First-principles data

- Mo4HfSc [F-43m, No. 216], neutral antisite hafnium on the scandium sublattice (Hf_Sc), vs. pure elements, 24 atoms/cell: r2SCAN formation enthalpy -0.56 eV
- Pd9Mg2Sb [P4/mmm, No. 123]: r2SCAN Im ε_inter at ħω = 3 eV 11, Im ε_inter at ħω = 5 eV 5.6
- Zr3GeN [Cmcm, No. 63]: r2SCAN L* 74, CIELAB a* 1, CIELAB b* (+ yellow, − blue) 2, chroma (C*_ab) 2
- NpHgRb2Cl6 [R-3, No. 148]: r²SCAN+rVV10 shifted to the HSE06 gap ordinary refractive index at 589 nm 2.05, refractive index along the c axis at 589 nm 1.96
- In4Pd2MgSr [Amm2, No. 38]: r2SCAN bare conduction-electron plasma energy E_p 4.65 eV, lowest unscreened intraband plasma energy over electric-field directions 4.12 eV, lowest volume plasmon energy E_p 11.40 eV, LSPR quality factor −ε′/ε″ (λ = 633 nm) 0.42, solar absorptance at zero transmittance 35 %, luminous transmittance T_lum for a 10 nm thin film 25 %
- LaH2I [P-3m1], +1.8% shear strain between [11-20] and [0001]: DD-r²SCANH theoretical direct band gap 4.085 eV
- NaCl-type BaO, +1.2% equibiaxial strain in (001): LDA (remark: without LO-TO splitting) highest phonon wavenumber at q = 0 (without LO–TO splitting) 139 cm-1; vs lab value: unstrained BaO (Fm-3m): highest zone-centre phonon 146 cm⁻¹ (infrared TO mode)
- MnFe(PO4)2 [Pmn21], (100) surface, ending in 2 O over MnFeP2O4, from the bulk band edges: r²SCAN+U VBM depth below vacuum 8.22 eV
- Co2CeCsBr8 [R-3, No. 148]: HSE06 highest Co on-site moment magnitude within atom-centered spheres 2.59 μB, highest Ce on-site moment magnitude within atom-centered spheres 1.01 μB
- GaAuNbTi [Pmmm, No. 47]: r2SCAN Ti-3d N(E_F) per eV per Ti atom 0.81, Nb-4d N(E_F) per eV per Nb atom 0.77, Au-5d N(E_F) per eV per Au atom 0.15, Ga-4s N(E_F) per eV per Ga atom 0.005, Ga-4p N(E_F) per eV per Ga atom 0.21
- Sc3BSb [Pm-3m, No. 221]: r2SCAN bulk modulus B 88 GPa
- wurtzite-stannite ZnAg2GeS4, neutral germanium vacancy (V_Ge), Ge-rich conditions: r2SCAN formation enthalpy 3.86 eV
- TaV2WC4 [Pmm2, No. 25]: SOGGA volume 9.7 Å³ per atom
- Pd6Ge2Sb [P-62m, No. 189]: r2SCAN (remark: metallic, and in good metals electrons carry most of the heat) Pugh's ductility index (B/G) 3.98, speed of longitudinal sound waves 4.34 km/s, shear wave velocity 1.88 km/s, mean acoustic wave velocity 2.12 km/s, Debye temperature (Θ_D) 252 K, minimum lattice thermal conductivity 0.71 W/m·K
- Au2Ho [I4/mmm, No. 139]: r2SCAN second-order elastic constant C11 145 GPa, second-order elastic constant C12 94.7 GPa, second-order elastic constant C13 83.8 GPa, second-order elastic constant C33 222 GPa, second-order elastic constant C44 36.0 GPa, second-order elastic constant C66 76.1 GPa
- Co6Fe [R-3m, No. 166]: r2SCAN density 8.76 g/cc, E_hull (compound itself excluded from the hull) 10 meV/atom, E_coh 4.77 eV/atom, density of states at the Fermi level 0.90 per eV per atom
- Be2Mn3Si4 [C2/c, No. 15]: r2SCAN local magnetic moment on Be -0.04 μB
- Y4Bi2AsP [P2/m]: r²SCAN+rVV10 N(E_F) 0.14 per eV per atom
- CuRu2Hf3 [P4/mmm, No. 123]: r2SCAN bare conduction-electron plasma energy E_p 4.07 eV, lowest unscreened intraband plasma energy over electric-field directions 3.46 eV, lowest volume plasmon energy E_p 13.02 eV, solar absorptance at zero transmittance 46 %, luminous transmittance T_lum for a 10 nm thin film 24 %, width of the energy range where the principal components of Re ε differ in sign 0.00 eV
- CaMgGe [Pnma]: r²SCAN shifted to the HSE06 gap theoretical energy difference ΔE (absorption onset minus band gap) 0.80 eV, E_onset (direct absorption, α = 10/μm) 1.60 eV, coefficient of direct absorption for 589 nm light 59 per μm, ideal solar cell efficiency η (thickness L = 0.5 μm, direct absorption) 3.1 %
- a-Ge0.23Sb0.37Te0.4: r²SCAN with HSE06's shift (remark: a learned potential made the glass) refractive index n at λ = 1550 nm 5.384
- Ba2CuO2Se [P4/mmm], at 600 K: r2SCAN frequency at 50% cumulative lattice thermal conductivity for 100 nm grains 77 cm-1, frequency at 90% cumulative lattice thermal conductivity for 100 nm grains 248 cm-1
- Ga3NiZr4 [Pmm2, No. 25]: r2SCAN (remark: metallic, and in good metals electrons carry most of the heat) Pugh's ductility index (B/G) 2.07, speed of longitudinal sound waves 5.45 km/s, shear wave velocity 2.96 km/s, mean acoustic wave velocity 3.30 km/s, Debye temperature (Θ_D) 370 K, minimum lattice thermal conductivity 0.90 W/m·K
- Ca4As2HBr [R-3m, No. 166]: PBEsol m_h* (harmonic average over directions) 0.695 m_0, Voigt–Reuss–Hill shear modulus 17.84 GPa, isotropic Young's modulus in the Voigt–Reuss–Hill (VRH) scheme 45.11 GPa, stiffness matrix element C11 68.67 GPa, stiffness matrix element C12 27.94 GPa
- Bi3O4F [P2/c, No. 13]: r2SCAN average second-order on-site IFC of Bi atoms 242 N/m, average second-order on-site IFC of O atoms 162 N/m, average second-order on-site IFC of F atoms 34 N/m
- CaFeCoP2 [I-4m2]: r2SCAN modulus of rigidity (G) 63.0 GPa, modulus of elasticity in tension 153 GPa, Poisson's ratio σ 0.22, density 4.86 g/cc, B 68.3 GPa, A^U 2.6
- NaF3 [R-3m, No. 166]: r2SCAN volume 11.3 Å³ per atom
- Co3NbTi2 [Amm2, No. 38]: PBEsol+DMFT theoretical band gap 0.00 eV
- Zr3O3N2 [Cmcm, No. 63]: r2SCAN vibrational contribution to the free energy at 50 K 70 meV/atom, vibrational contribution to the free energy at 100 K 68 meV/atom, vibrational contribution to the free energy at 200 K 61 meV/atom, vibrational contribution to the free energy at 298 K 46 meV/atom, vibrational contribution to the free energy at 600 K -35 meV/atom, vibrational contribution to the free energy at 1000 K -197 meV/atom
- Pb4Sb6S13 [P1, No. 1], under 0.5 GPa: rVV10 conduction-band effective mass 0.41 m_0
- KV3Sb5 [P6/mmm]: r²SCAN+rVV10 V-3d N(E_F) per eV per V atom 0.57, Sb-5s N(E_F) per eV per Sb atom 0.015, Sb-5p N(E_F) per eV per Sb atom 0.20
- SnGeTe2 [P4/mmm]: rVV10 theoretical band gap 0.00 eV